First-principles data

GaP–GaAs alloy (32% GaAs) doped with Be to 10^19.3 cm⁻³, grown at 1000 °C, anion share 0.5 and a hydrogen partial pressure of 10^−1 bar, with a post-growth anneal at 550 °C by r²SCAN (remark: in holes, at the solubility limit) => log10 of the doping limit in cm⁻³ 20.48
antifluorite Li2S [Fm-3m], -2% uniaxial strain along [111] by PBE0@PBE => computed minimum vertical band gap 6.080 eV
Nd-Pt-Bi compound Nd3Pt3Bi4 [I-43d, #220] by r²SCAN => crystal density 11.88 g/cc, energy above the lowest-energy combination of other phases 78 meV per atom, DOS at the Fermi level 0.67 per eV per atom
Cu3Au-type Pt3In by GGA-PBE => volume 17 Å³ per atom [observed: volume = 15.86 Å³/atom (diffraction)]
BiB3O3S3 [R3, #146] by HSE06+D3 => formation energy from the elements -1.4 eV/atom
tungsten diarsenide [C2/m, #12] by r²SCAN => volume 17 Å³ per atom
Ge2CO2 [I-4m2, #119], atomically thin sheet, 3L by SevenNet-0+D3(BJ) (machine-learned potential) => energy of cleavage 0.5 J/m²
manganese iron carbide MnFe7C [I-4m2, #119] by r²SCAN => maximum atomic magnetic moment μ_max 3.43 Bohr magnetons, magnetic polarization J 2.36 T, abs((N_↑ − N_↓)/(N_↑ + N_↓)) at E_F 36 %, energy by which FM order is favored over the best competing order 30 meV per magnetic atom
Ni-Ir compound NiIr3 [P4/mmm, #123] by r²SCAN (remark: without LO-TO splitting) => highest Γ-point phonon frequency 252 cm⁻¹
zinc-blende boron monophosphide, under 3 GPa pressure by PET-MAD-S 1.6 (machine-learned potential) => volume 12 Å³ per atom [observed: BP (F-43m) at ambient pressure: volume = 11.68 Å³/atom (diffraction)]
MoSTe, atomically thin sheet, parallel-stacked bilayer, Te on top of Mo by PBE+D3(BJ) => interlayer binding energy of the bilayer 0.551 J/m²
ZrTi2Al [Cmcm] by GGA-PBE => crystal density 4.87 g/cc, energy above the lowest-energy combination of other phases 25 meV per atom, cohesion energy 5.31 eV/atom, DOS at the Fermi level 0.68 per eV per atom